By experiment, one obtains for CeBe13 (Fm-3c, Z = 8) a volume of the unit cell of 1117 Å³.

By experiment, one obtains for TmPt2 (MgCu2 type (C15), Fd-3m, 24 atoms per cell) a volume of the unit cell of 431.4 Å³.

By experiment, one obtains for C12H2AgCl2N4 (P2/c, Z = 2, 110 K, diffraction) a volume of the unit cell of 544.8 Å³.

Measurements on TaAlCo2 (Fm-3m, Z = 4) yield a volume of the unit cell of 208.5 Å³.

Measurements on TmH9C4N2O8 (Pca21, Z = 4, 290 K, diffraction) yield a volume of the unit cell of 900.5 Å³.

Measurements on SnSe2 (P-3m1, Z = 1, powder X-ray diffraction) yield a volume of the unit cell of 77.19 Å³.

Measurements on Zr5Ga4 (Ti5Ga4 type, P63/mcm, Z = 2) yield a volume of the unit cell of 347.6 Å³.

Measurements on ZnCdC4Se4N4 (I-4, Z = 2, 291 K, diffraction) yield a volume of the unit cell of 594.6 Å³.

Measurements on LaGaO3 (Pnma, Z = 4, diffraction) yield a volume of the unit cell of 235.6 Å³.

By experiment, one obtains for YSi2Ir2 (P4/nmm, 10 atoms per cell, 293 K, diffraction) a volume of the unit cell of 161.2 Å³.

Measurements on Er4NiMg (F-43m, 96 atoms per cell, X-ray diffraction) yield a volume of the unit cell of 2484 Å³.

Measurements on GaMo4Se8 (Imm2, Z = 2, 45 K, diffraction) yield a volume of the unit cell of 525.1 Å³.

By experiment, one obtains for Tm5Mg24 (I-43m, Z = 2, diffraction) a volume of the unit cell of 1411 Å³.

Measurements on Cu2ZnSnSe4 (I-4, Z = 2, XRD) yield a volume of the unit cell of 366.8 Å³.

By experiment, one obtains for CdH18C2S2N2O12 (P-1, Z = 1, 293 K, diffraction) a volume of the unit cell of 336.4 Å³.

Measurements on LaFeO3 (Pnma, 20 atoms per cell, powder XRD) yield a volume of the unit cell of 242.6 Å³.

Measurements on LaNi3Mn2 (alloy, P6/mmm, Z = 1, 295 K, neutron powder diffraction) yield a volume of the unit cell of 96.75 Å³.

Measurements on MnZnMo3O8 (alloy, P63mc, 26 atoms per cell, 298 K, X-ray powder diffraction) yield a volume of the unit cell of 292 Å³.

By experiment, one obtains for EuGe2 (EuGe2 type, P-3m1, Z = 1, powder X-ray diffraction) a volume of the unit cell of 72.58 Å³.

By experiment, one obtains for CaSn3 (L1_2, Pm-3m, 4 atoms per cell) a volume of the unit cell of 105.8 Å³.

Measurements on Ta3CuAl2C (eta (filled Ti2Ni type), Fd-3m, 112 atoms per cell) yield a volume of the unit cell of 1569 Å³.

Measurements on AgC3O2N4H3 (P-1, 26 atoms per cell, 293 K, diffraction) yield a volume of the unit cell of 277.9 Å³.

Measurements on NaBr (rock salt, Fm-3m, 8 atoms per cell) yield a volume of the unit cell of 213.1 Å³.

By experiment, one obtains for HgI2 (C13 type, P42/nmc, Z = 2) a volume of the unit cell of 236.4 Å³.